First-principles data

Compound & Symmetry & System & measured & Functional & Calculated band gap [eV] \\
\hline
La₇BCl₁₂ & #148 & - & - & HSE06 & 0.00 \\
Cs3KPd2H4 & Amm2 & - & - & HSE06 & 1.72 \\
SnGe5C2 & Cmm2 & at 8 GPa & - & HSE12s & 0.00 \\
C18H10Cl2O2S2 & P-1 & -3.6% uniaxial strain along [100], other dimensions held & unstrained C18H10Cl2O2S2 (P-1): optical gap 2.08 eV (295 K, optical spectroscopy) & HISS & 2.20 \\
CaBa₂SeO₆ & #225 & - & - & r2SCAN & 3.07 \\
Ba2AmRuO6 & Fm-3m & - & - & HSE06 & 0.13 \\
Cr-Ag compound CrAg₈ & #139 & - & - & PBEsol & 0.00 \\
Bi₂Fe₃AlO₉ & #55 & random solid solution & - & HSE06 & 3.58 \\
AuAgSr₂PSb & #8 & - & - & HSE12s & 0.00 \\
iron mercury oxide (FeHgO) & #12 & spins ferromagnetic & - & PBEsol & 0.00 \\
strontium tin niobium oxide (Sr₂₃SnNb₄O₃₂) & #8 & - & - & HSE06 & 1.13 \\
PbO & Imm2 & +0.8% biaxial strain in the (001) plane & PbO (P4/nmm): band gap 1.94 eV (an indirect gap, at 300 K, by optical absorption, on a single crystal) & B1WC & 2.05 \\